## Cu
GGA-PBEsol results
average volume per atom: 11.3 A^3/atom
experiment: volume = 11.81 Å³/atom (diffraction)

## InSrTe3Y (No. 12)
a calculation of effective masses (r²SCAN on HSE06's structure, without spin-orbit coupling) results
m*_e along the lightest axis: 0.24 m_e
effective electron mass m_n* in the direction of largest mass: 1.95 m_e
electron density-of-states effective mass: 0.72 m_e
interband spacing to the next-higher band at the electron band edge: 0.77 eV
minimum CB to CB+1 separation ΔE_min around the CBM: 0.42 eV
mean hole effective mass m_h*: 0.36 m_e